crystal; symmetry; case; measured; method; remark; result
GaSeCl; Pnnm; -; -; r²SCAN+rVV10 shifted to the HSE06 gap; -; "refractive index at long wavelengths 2.21; electronic permittivity 4.88; refractive index at 589 nm 2.30; birefringence at long wavelengths 0.133; birefringence at 589 nm 0.173; Abbe number 17"
ScGe₂SbTe₅; P3m1; -; -; DFT (LDA); doubtful; mean electron mass 0.20 m_e
C₉H₈BrNO; P1̄; at 2 GPa; C9H8BrNO (P-1) at ambient pressure: volume 10.67 Å³/atom (298 K, diffraction); rVV10; -; volume 9.1 Å³/atom
Rb₂AgCuCl₄; Fddd; -; -; r²SCAN+rVV10; -; mean electron mass 0.45 m_e
CoGa2TeO8; Cmmm; -; -; r²SCAN+U; -; "energy above hull 73 meV/atom; density 6.27 g/cm³; formation energy with spin-orbit coupling -1.505 eV/atom"
Rb2GdYS4; R-3m; -; -; DFT-r2SCAN; -; "largest atomic moment 6.97 μB; magnetisation 0.00 T; lead of parallel spins over the best other order -2 meV per magnetic atom"
Y₂Si₂O₇(111) (thortveitite type) with an Ir(111) overlayer; -; -; -; r²SCAN+rVV10; this method failed a lab check: a work of adhesion's change between two substrates; "work of separation 1.07 J/m²; work of adhesion (at most twice the metal's surface energy) 1.07 J/m²; contact angle 129 degrees"
HfP₂Se₆; Fdd2; -; -; r²SCAN+rVV10; -; "electron mass (along c) 0.62 m_e; electron mass (along a) 1.6 m_e; electron mass (along b) 4.1 m_e"
VMoB; Pnma; -; -; DFT-r2SCAN; -; "states at the Fermi level per eV per atom of its element (V 3d) 0.48; states at the Fermi level per eV per atom of its element (Mo 4d) 0.42; states at the Fermi level per eV per atom of its element (B 2p) 0.055"
ScAl3C3; P63/mmc; Mg on Al's site, site 4f at 1/3 2/3 0.63; -; DFT-HSE06; -; "transition level above valence band (0/-1) 0.00 eV; transition level below conduction band (0/-1) 0.74 eV"
(0001)-oriented hexagonal lanthanum oxide surface; P3̄m1; -; -; DFT-r2SCAN; -; surface energy 0.80 J/m2
damiaoite (PtIn₂); -; -; -; PBEsol + spin-orbit coupling; -; "superconducting temperature at other mu star (0.10) 0.10 K; superconducting temperature at other mu star (0.16) 0.00 K"